Table 8. Ionization potential of some elements
Element	IE (eV)
Nb	6.76
Mo	7.09
Tc	7.12
Ru	7.36
Rh	7.46
Pd	8.34
Ag	7.58
Cd	8.99
In	5.79
Sn	7.34